First-principles data

TaIrZn [Cmcm, orthorhombic]; r2SCAN meta-GGA; ρ × λ (worst axis) 17.4 ×10⁻¹⁶ Ω m²
ordered Cs0.5K0.5AgF3 [I422, tetragonal]; DFT (PBEsol); E_form -1.87 eV atom⁻¹
YAsP4(010) surface [P21/m, monoclinic], terminated by YAs over P, from the bulk band edges; r2SCAN meta-GGA; surface EA 4.20 eV
C14H8Se2 [P21/c, monoclinic], +2% biaxial strain in (100), no Poisson relaxation; rVV10; total energy per atom referenced to zero strain 0.748 meV/atom; average in-plane stress (tensile positive) 0.478 GPa
Ce2Pt2Cd [P4/mbm, tetragonal]; r2SCAN meta-GGA; Ce-site μ_spin magnitude (incl. SOC) 0.80 μB
SrCo(SeO4)2(10-14) surface [R-3, rhombohedral], terminated by O over O and O; r2SCAN+U; surface formation energy 0.32 J/m^2
Hf4Ni2Ga5 [P2/m, monoclinic]; r2SCAN meta-GGA; occupation n_5d per Hf atom 3.1; hafnium 5d band centre (filled states only, Fermi level at zero) -2.58 eV; occupation n_3d per Ni atom 8.8; nickel 3d band centre (filled states only, Fermi level at zero) -2.65 eV; occupation n_4s per Ga atom 1.1; gallium 4s band centre (filled states only, Fermi level at zero) -6.82 eV
TlAcTiS4 [P21/m, monoclinic]; r2SCAN+rVV10; average Bader volume of Tl 31.3 Å³; average Bader volume of Ac 24.5 Å³; average Bader volume of Ti 9.9 Å³; average Bader volume of S 31.7 Å³
Ba3Mg6Cu2AgIn3 [Fmm2]; PET-OMAD-S (machine-learned potential) (remark: doubtful: it relaxed to a cell whose proportions differ from the given one's by over 8%); modulus of rigidity (Hill average) 6.54 GPa; E_VRH 18.49 GPa; highest phonon frequency at q = 0 for the cell used in the calculation 212.1 cm-1; mixing energy relative to BaMg2AgIn and BaMg2CuIn in the I4mm structure -0.037 meV/atom; Poisson's ratio (Voigt–Reuss–Hill average) 0.414; longitudinal sound speed in the polycrystalline material 3.066 km/s
RbCaNpCl6 [P-31c, trigonal]; r2SCAN+U; depth of the opposite-spin VBM below the overall VBM 2.30 eV; CBM offset between the two spin channels 0.84 eV
C6H6ClN3O2 [Pc, monoclinic]; r2SCAN+rVV10; V/N 9.9 Å³/atom; vs measured: volume 10.72 Å³/atom (293 K, diffraction)
Mn2GeBr6 [P-31m]; rev-vdW-DF2 (remark: doubtful); hole conductivity effective mass (directional harmonic mean) 1.070 m_0
geikielite (MgTiO3) [R-3, rhombohedral]; r2SCAN meta-GGA; high-frequency dielectric constant ε∞ (r2SCAN) 4.38
C6H8CuN10O2 [P21/c, monoclinic]; r2SCAN+rVV10; E_form -0.12 eV atom⁻¹
LiPtTe2 [P-3m1, trigonal]; r2SCAN+rVV10, from the optical spectrum; Drude plasma frequency 4.75 eV
BaNi2S4 [P21/m, monoclinic]; r2SCAN meta-GGA; energy above the convex hull 33 meV/atom; cohesive energy per atom 4.30 eV atom⁻¹; theoretical density 4.46 g/cm³